orthorhombic Rh4Pt3 (Imm2, No. 44) by PBEsol -> atomic volume 14.1 Å^3/atom
tetragonal Ni4AuIn3 (P4/mmm, No. 123) by r2SCAN -> atomic volume 14.7 Å^3/atom
monoclinic InCl4 (C2/m, No. 12) by r2SCAN+rVV10 -> atomic volume 30.9 Å^3/atom
antifluorite Rb2O (Fm-3m, No. 225) by LDA -> atomic volume 23.7 Å^3/atom [measured: volume = 25.52 Å³/atom (diffraction)]
Ru3Si (Pmma) by r2SCAN -> atomic volume 13.0 Å^3/atom
orthorhombic LiDyO2 (Pnma, No. 62) by r2SCAN0 -> atomic volume 12.2 Å^3/atom [measured: LiDyO2 (P21/c): volume = 13.18 Å³/atom (diffraction)]
tetragonal Ba5Gd8Zn4O21 (I4/m, No. 87) by r2SCAN -> atomic volume 14.7 Å^3/atom [measured: volume = 14.70 Å³/atom (diffraction)]
Nb6RuSn (Pm-3) by PBEsol -> atomic volume 17.4 Å^3/atom
triclinic Cu2Fe3V(PO4)6 (P1, No. 1) by r2SCAN+U -> atomic volume 11.9 Å^3/atom
Ta4WCr3N4 (Amm2) by HSE06 -> atomic volume 11.3 Å^3/atom
cubic RuGe (Pm-3m, No. 221) by r2SCAN -> atomic volume 13.6 Å^3/atom
rhombohedral MnB2SiO6 (R-3, No. 148) by PBEsol -> atomic volume 8.6 Å^3/atom